{"formula": "SrZn2Ge2", "sg": "No. 139", "xc": "DFT-r2SCAN", "computed band gap [eV]": 0.0, "observed": "band gap = 0 eV (metallic, no gap)"}
{"formula": "Cs2In2Bi2O", "sg": "No. 12", "xc": "r²SCAN+rVV10 shifted to the HSE06 gap", "refractive index at long wavelengths": 3.11, "electronic permittivity": 9.66, "refractive index at 589 nm": 3.86, "birefringence at long wavelengths": 0.837, "birefringence at 589 nm": 1.788, "onset of direct absorption at 1 per μm [eV]": 0.98}